Computed values

| Crystal | Symmetry | Theory | Result | lab value |
|---|---|---|---|---|
| Ni6Sr3Si2P4 | Immm | r²SCAN | bare Drude plasma energy 3.62 eV; smallest principal Drude plasma energy ħω_p 2.74 eV; energy of the lowest-lying plasmon 16.12 eV; plasmonic quality factor −ε_1/ε_2 at 633 nm 0.43; total solar absorptance of an opaque surface 43 %; fraction of daylight transmitted by a 10-nm-thick film 46 % | - |
| InAg2Ba2 | P4/mbm | r²SCAN | bare Drude plasma energy 3.61 eV; energy of the lowest-lying plasmon 7.74 eV; plasmonic quality factor −ε_1/ε_2 at 633 nm 0.58; total solar absorptance of an opaque surface 41 %; fraction of daylight transmitted by a 10-nm-thick film 43 %; hyperbolic window width 0.00 eV | - |
| AgRuY2 | P4/mmm | r²SCAN | bare Drude plasma energy 5.27 eV; energy of the lowest-lying plasmon 11.56 eV; plasmonic quality factor −ε_1/ε_2 at 633 nm 0.20; total solar absorptance of an opaque surface 41 %; fraction of daylight transmitted by a 10-nm-thick film 33 %; hyperbolic window width 0.00 eV | - |
| Ag2Sr3As4 | C2/m | r2SCAN+rVV10 | bare Drude plasma energy 1.74 eV; smallest principal Drude plasma energy ħω_p 0.52 eV; energy of the lowest-lying plasmon 12.98 eV; total solar absorptance of an opaque surface 57 %; fraction of daylight transmitted by a 10-nm-thick film 38 %; hyperbolic window width 0.27 eV | - |
| SnZnLa | P63/mmc | r²SCAN | bare Drude plasma energy 3.36 eV; smallest principal Drude plasma energy ħω_p 2.79 eV; energy of the lowest-lying plasmon 12.77 eV; total solar absorptance of an opaque surface 52 %; fraction of daylight transmitted by a 10-nm-thick film 35 %; hyperbolic window width 0.00 eV | - |
| InRh5YAs2 | P4/mmm | r²SCAN | bare Drude plasma energy 3.20 eV; smallest principal Drude plasma energy ħω_p 2.79 eV; energy of the lowest-lying plasmon 13.54 eV; plasmonic quality factor −ε_1/ε_2 at 633 nm 0.28; total solar absorptance of an opaque surface 38 %; fraction of daylight transmitted by a 10-nm-thick film 21 % | - |
| ZnAuNiLa2 | P21/m | r²SCAN | bare Drude plasma energy 3.01 eV; smallest principal Drude plasma energy ħω_p 2.48 eV; energy of the lowest-lying plasmon 11.81 eV; plasmonic quality factor −ε_1/ε_2 at 633 nm 0.16; total solar absorptance of an opaque surface 39 %; fraction of daylight transmitted by a 10-nm-thick film 26 % | - |
| PdIrZrHf | F-43m | r²SCAN | bare Drude plasma energy 5.26 eV; energy of the lowest-lying plasmon 12.57 eV; plasmonic quality factor −ε_1/ε_2 at 633 nm 0.77; total solar absorptance of an opaque surface 38 %; fraction of daylight transmitted by a 10-nm-thick film 50 %; mean ε2 over 800–2500 nm (interband only, no Drude term) 40 | - |
| IrMgY | P-62m | r²SCAN | bare Drude plasma energy 3.17 eV; smallest principal Drude plasma energy ħω_p 3.10 eV; energy of the lowest-lying plasmon 13.23 eV; plasmonic quality factor −ε_1/ε_2 at 633 nm 0.08; total solar absorptance of an opaque surface 40 %; fraction of daylight transmitted by a 10-nm-thick film 21 % | - |
| ordered Zr0.5Ti0.5Te2 | P2/m | r2SCAN+rVV10 | bare Drude plasma energy 2.28 eV; smallest principal Drude plasma energy ħω_p 1.61 eV; energy of the lowest-lying plasmon 17.46 eV; total solar absorptance of an opaque surface 57 %; fraction of daylight transmitted by a 10-nm-thick film 51 %; hyperbolic window width 0.00 eV | - |
| CuRuMg4La2 | Amm2 | r²SCAN | bare Drude plasma energy 3.07 eV; smallest principal Drude plasma energy ħω_p 2.23 eV; energy of the lowest-lying plasmon 11.17 eV; plasmonic quality factor −ε_1/ε_2 at 633 nm 0.27; total solar absorptance of an opaque surface 40 %; fraction of daylight transmitted by a 10-nm-thick film 27 % | - |
| YPd8Ag2 | C2/m | r²SCAN | bare Drude plasma energy 3.75 eV; smallest principal Drude plasma energy ħω_p 3.26 eV; energy of the lowest-lying plasmon 8.26 eV; plasmonic quality factor −ε_1/ε_2 at 633 nm 0.19; total solar absorptance of an opaque surface 39 %; fraction of daylight transmitted by a 10-nm-thick film 22 % | - |
| Sn3CuPt4Ca2 | P-4m2 | r²SCAN | bare Drude plasma energy 4.13 eV; smallest principal Drude plasma energy ħω_p 3.55 eV; energy of the lowest-lying plasmon 12.72 eV; plasmonic quality factor −ε_1/ε_2 at 633 nm 0.66; total solar absorptance of an opaque surface 38 %; fraction of daylight transmitted by a 10-nm-thick film 37 % | - |
| IrFeCr2 | Immm | r²SCAN | bare Drude plasma energy 3.89 eV; smallest principal Drude plasma energy ħω_p 2.61 eV; energy of the lowest-lying plasmon 12.17 eV; total solar absorptance of an opaque surface 38 %; fraction of daylight transmitted by a 10-nm-thick film 13 %; hyperbolic window width 0.00 eV | - |
| VZr | P4/nmm | r²SCAN | bare Drude plasma energy 3.30 eV; smallest principal Drude plasma energy ħω_p 3.09 eV; energy of the lowest-lying plasmon 9.57 eV; total solar absorptance of an opaque surface 43 %; fraction of daylight transmitted by a 10-nm-thick film 20 %; hyperbolic window width 0.00 eV | - |
| Pt3TaLa2Si4 | P-4m2 | r²SCAN | bare Drude plasma energy 3.18 eV; smallest principal Drude plasma energy ħω_p 1.38 eV; energy of the lowest-lying plasmon 16.22 eV; total solar absorptance of an opaque surface 48 %; fraction of daylight transmitted by a 10-nm-thick film 26 %; hyperbolic window width 0.12 eV | - |
| La8Si3Te4S | R-3m | r2SCAN+rVV10 | bare Drude plasma energy 2.89 eV; smallest principal Drude plasma energy ħω_p 2.69 eV; energy of the lowest-lying plasmon 0.78 eV; energy width of the transparent range above the plasmon 0.00 eV; total solar absorptance of an opaque surface 66 %; fraction of daylight transmitted by a 10-nm-thick film 50 % | - |
| La5AsS4 | I4/mmm | r2SCAN+rVV10 | bare Drude plasma energy 4.78 eV; smallest principal Drude plasma energy ħω_p 4.44 eV; energy of the lowest-lying plasmon 11.48 eV; plasmonic quality factor −ε_1/ε_2 at 633 nm 0.04; total solar absorptance of an opaque surface 47 %; fraction of daylight transmitted by a 10-nm-thick film 74 % | - |
| Hf2Mg | I4/mmm | r²SCAN | bare Drude plasma energy 3.00 eV; smallest principal Drude plasma energy ħω_p 2.51 eV; energy of the lowest-lying plasmon 15.54 eV; total solar absorptance of an opaque surface 42 %; fraction of daylight transmitted by a 10-nm-thick film 19 %; hyperbolic window width 0.00 eV | - |
| Ni6YSi4 | P-6m2 | r²SCAN | bare Drude plasma energy 3.49 eV; smallest principal Drude plasma energy ħω_p 3.10 eV; total solar absorptance of an opaque surface 46 %; fraction of daylight transmitted by a 10-nm-thick film 28 %; mean ε2 over 800–2500 nm (interband only, no Drude term) 33 | - |
| Pt3Ti2Mg | P4/mmm | r²SCAN | bare Drude plasma energy 4.90 eV; smallest principal Drude plasma energy ħω_p 4.84 eV; energy of the lowest-lying plasmon 11.53 eV; plasmonic quality factor −ε_1/ε_2 at 633 nm 0.32; total solar absorptance of an opaque surface 38 %; fraction of daylight transmitted by a 10-nm-thick film 24 % | - |
| Zn2YSr | P4/mmm | r²SCAN | bare Drude plasma energy 4.15 eV; smallest principal Drude plasma energy ħω_p 2.16 eV; energy of the lowest-lying plasmon 11.48 eV; plasmonic quality factor −ε_1/ε_2 at 633 nm 0.16; total solar absorptance of an opaque surface 41 %; fraction of daylight transmitted by a 10-nm-thick film 30 % | - |
| BaAu2Ge2 | P4/nmm | r²SCAN | bare Drude plasma energy 4.67 eV; smallest principal Drude plasma energy ħω_p 3.16 eV; energy of the lowest-lying plasmon 11.76 eV; plasmonic quality factor −ε_1/ε_2 at 633 nm 0.27; total solar absorptance of an opaque surface 40 %; fraction of daylight transmitted by a 10-nm-thick film 34 % | - |
| rocksalt zirconium(III) nitride | - | r²SCAN | bare Drude plasma energy 8.89 eV; energy of the lowest-lying plasmon 3.24 eV; energy width of the transparent range above the plasmon 0.32 eV; plasmonic quality factor −ε_1/ε_2 at 633 nm 10; total solar absorptance of an opaque surface 10 %; fraction of daylight transmitted by a 10-nm-thick film 68 % | ZrN (Fm-3m): plasma energy = 7.35 eV (film, 295 K, Drude-Lorentz fit to published optical spectra) |